Calculated properties

Q: What does r²SCAN give for Ru2Pt3 (R-3m)?
A: The orbital-resolved DOS at E_F for Ru 4d (eV⁻¹ per Ru atom) is 0.95 and the orbital-resolved DOS at E_F for Pt 5d (eV⁻¹ per Pt atom) is 0.93.

Task: estimate the r2SCAN+U result for inverse weberite MnGaF₅·2H₂O.
Answer: avg. Bader vol. (Mn) 10.1 Å3, avg. Bader vol. (Ga) 6.4 Å3, avg. Bader vol. (O) 18.0 Å3, avg. Bader vol. (H) 1.8 Å3 and avg. Bader vol. (F) 14.2 Å3

Q: What does r²SCAN give for Ba2CaRhO6 (Fm-3m)?
A: The shear modulus μ is 62.2 GPa, the Young's modulus (Y) is 159 GPa, the ν is 0.28, the mass density is 5.87 g/cm³, the K is 119 GPa and the A^U is 0.27.

Q: What does DFT-LDA give for Ti4Pt (R-3m)?
A: The near-Fermi-level density of states (DOS, window half-width ≈ 0.2 eV) is 1.400 states/eV per atom.

Q: What does SevenNet-l3i5+D3(BJ) (machine-learned potential) give for Cu2AlBSe4 (I-4)?
A: The lowest Γ-point phonon frequency excluding acoustic modes (imaginary reported as negative) is 50.58 cm⁻¹.

Q: What does Boltzmann equation in r2SCAN give for Y2HgO4 (P-3m1) (temperature: 300)?
A: The lattice thermal conductivity (κ_xx + κ_yy + κ_zz)/3 at 300 K in r2SCAN is 6.48 W/mK, the lattice thermal conductivity along the least conductive direction at 300 K (BTE, r2SCAN) is 6.25 W/mK, the lattice thermal conductivity anisotropy ratio κ_max/κ_min at 300 K (BTE, r2SCAN) is 1.06, the mean phonon Γ/ω at 300 K (r2SCAN BTE) is 2.16 % and the off-diagonal fraction κ_OD/κ_L at 300 K (BTE, r2SCAN) is 2.34 %.

Task: estimate the r²SCAN result for PdPt₂W (P4/mmm, tetragonal) (remark: metallic, and in good metals electrons carry most of the heat).
Answer: Pugh ratio (K/G) 2.58, speed of sound (longitudinal) 4.53 km s⁻¹, transverse acoustic velocity 2.29 km s⁻¹, average acoustic velocity 2.56 km s⁻¹, θ_D 308 K and minimum lattice thermal conductivity κ_min 0.82 W/mK

Q: What does r²SCAN give for NbSi₄Zr₃ (Pm, monoclinic)?
A: The mass density is 5.837 g/cm³, the mean nearest-neighbor separation is 2.571 angstrom, the cell length a is 5.249 angstrom, the length of lattice vector b is 3.772 angstrom, the c lattice constant is 6.882 angstrom and the angle between the a and c axes of the conventional cell is 90.66 °.

Task: estimate the r2SCAN+rVV10 result for Cs₂Mg₂SnTe₄ (C2/m, monoclinic).
Answer: conduction-band density-of-states effective mass 1.2 m₀, N_c at 300 K 3.4e+19 cm^-3, energy separation to the next conduction band 0.60 eV, effective hole mass 0.83 m₀, effective hole mass for density of states calculations 1.8 m₀ and VB effective density of states at 300 K 5.9e+19 cm^-3

Q: What does r²SCAN give for GaIrRhV (I4̄m2, tetragonal)?
A: The worst-axis ρ_0λ is 25.2 ×10⁻¹⁶ Ω m² and the current spin polarisation P is -15 %.

Q: What does r2SCAN+rVV10 give for the HfSiS/monolayer PdSe₂ contact?
A: The ideal work of separation (unrelaxed) is 0.282 J/m2, the vertical distance between the monolayer and the surface is 3.09 angstrom, the contact work function is 4.77 eV and the vacuum level (VL) shift due to the added sheet is -0.0116 eV.

Q: What does r2SCAN+rVV10 give for Au₃Y (Pmmn, orthorhombic)?
A: The formation enthalpy is -0.76 eV/atom.

Task: estimate the r2SCAN+rVV10 result for cesium hexachlorotantalate(V) (C2/c, monoclinic).
Answer: electron mass parallel to the b-axis 3.9 m₀, electron mass 2° off the ab-plane normal 4.0 m₀ and electron mass 2° off the a-axis 5.9 m₀

Q: What does r²SCAN give for Si(110) covered by Ni₂Si, with interfacial Se?
A: The energy per unit interface area is 1.08 J/m2.

Task: estimate the r2SCAN with HSE06 band edges result for the Zr(Sc) defect in N₃ScW (R3c, rhombohedral) (in equilibrium with the competing phases the host would decompose into) (remark: further charges may be stable).
Answer: formation energy ΔE_f with the Fermi level at the center of the bandgap -0.73 eV

Q: What does SG4 give for the (001) surface plane of BrLiO₂Po (P2₁/m, monoclinic) (slab thickness = 7.2 Å)?
A: The surface electron affinity (EA) is 3.91 eV.

Task: estimate the r²SCAN result for Y3Pd4Si4 (Immm).
Answer: orbital-resolved DOS at E_F for Y 4d (eV⁻¹ per Y atom) 0.76, orbital-resolved DOS at E_F for Pd 4d (eV⁻¹ per Pd atom) 0.29 and orbital-resolved DOS at E_F for Si 3p (eV⁻¹ per Si atom) 0.47

Q: What does GGA-PBEsol give for AlBaGa₂Mg (I4̄m2, tetragonal)?
A: The formation enthalpy is -0.39 eV/atom.

Task: estimate the r²SCAN result for Cu₃Pt₄Rh₂ (C2/m, monoclinic).
Answer: density of states at the Fermi level with spin-orbit coupling 1.11 per eV per atom and spin-orbit-corrected cohesive energy E_coh 4.80 eV/atom

Task: estimate the r²SCAN result for Ag₂La₃Zn₃ (Cmcm, orthorhombic).
Answer: lightness (L*) 83, a* coordinate in CIELAB color space 1, colour coordinate b* 6 and colour coordinate C* (CIELAB) 6

Q: What does r²SCAN give for CuGa₆Pd₂ (P3̄m1, trigonal) (remark: metallic, and in good metals electrons carry most of the heat)?
A: The Pugh ratio (K/G) is 3.96, the speed of sound (longitudinal) is 4.28 km s⁻¹, the transverse acoustic velocity is 1.86 km s⁻¹, the average acoustic velocity is 2.10 km s⁻¹, the θ_D is 244 K and the minimum lattice thermal conductivity κ_min is 0.68 W/mK.

Q: What does r²SCAN give for the (101) surface plane of chalcopyrite BeGeN₂ (terminated by a half-occupied layer of N over Be, from the bulk band edges)?
A: The surface electron affinity (EA) is 3.17 eV.

Q: What does r2SCAN shifted to the HSE06 gap + SOC give for Cd₄O₅Pb (I4/m, tetragonal)?
A: The theoretical absorption threshold measured from the band-gap energy is 0.86 eV, the lowest photon energy with direct absorption coefficient α_dir ≥ 10 μm⁻¹ is 2.33 eV, the α_direct at λ = 589 nm is 0.00 per μm and the maximum theoretical PV efficiency for a 0.5-micrometer-thick absorber (direct absorption only) is 8.9 %.

Q: What does r²SCAN give for C₃Ga₃Hf₂Ti₄ (C2/c, monoclinic)?
A: The avg. Bader vol. (Hf) is 14.1 Å3, the avg. Bader vol. (Ti) is 9.5 Å3, the avg. Bader vol. (Ga) is 21.8 Å3 and the avg. Bader vol. (C) is 13.2 Å3.

Task: estimate the r²SCAN result for K2LuIrO6 (Fm-3m).
Answer: electronic DOS at the Fermi energy 0.47 per eV per atom

Task: estimate the r²SCAN result for CaNbF7 (P21/m).
Answer: number of 4d electrons per niobium atom in filled states 2.1, VBM-referenced center of mass of the occupied Nb 4d partial DOS -3.85 eV, number of 2p electrons per fluorine atom in filled states 5.6 and VBM-referenced center of mass of the occupied F 2p partial DOS -1.97 eV

Task: estimate the r²SCAN result for the (100) surface plane of zircon gadolinium vanadate (terminated by O over GdVO₂).
Answer: occupied surface-state energy relative to the VBM 0.39 eV and tensile surface stress τ averaged over in-plane directions 1.2 N/m

Q: What does HSE06+D3(BJ) give for Ga₂In₂Se₃Te₃ (Cm, monoclinic)?
A: The volume per atom is 27.2 Å³ per atom.

Task: estimate the optB88-vdW result for the (110) surface plane of PS₃Tl (Immm, orthorhombic) (slab thickness = 20.5 Å).
Answer: theoretical bandgap energy 1.78 eV

Q: What does r2SCAN+rVV10 with HSE06 band edges give for the F(Te) defect in wurtzite magnesium telluride (remark: further charges may be stable)?
A: The 0–0 transition energy for hole capture starting from charge state -1 is 2.38 eV, the relaxation energy for hole capture in charge state -1 is 0.87 eV, the ⟨ħω⟩ (h⁺ capture, initial q = -1) is 25 meV, the Huang–Rhys factor S (lower bound, hole capture, q = -1) is 34.3, the classical barrier for nonradiative hole capture in charge state -1 is 0.66 eV and the photoluminescence peak energy for radiative recombination of a valence-band hole with the defect in charge state -1 is 1.51 eV.

Task: estimate the r2SCAN+rVV10 result for a post-perovskite CaPtO₃(110)/C-type Dy₂O₃(110) stack.
Answer: work of separation 2.76 J/m2, smallest cross-interface atomic separation 2.02 angstrom and dipole potential step across the interface 1.26 eV

Measurements on MgB2 (P6/mmm) find a shear modulus of 115.3 GPa (ceramic, resonant ultrasound spectroscopy), a Young's modulus of 273.5 GPa (ceramic, resonant ultrasound spectroscopy) and a Poisson's ratio of 0.183 (ceramic, resonant ultrasound spectroscopy).
Q: What does HSE give for AlB2-type MgB2 (P6/mmm)?
A: The modulus of elasticity in shear (isotropic) is 127 GPa, the Young's modulus (isotropic average) is 298 GPa, the ν_iso is 0.177, the elastic modulus C11 is 441 GPa, the elastic modulus C12 is 61.7 GPa and the elastic modulus C13 is 32.6 GPa.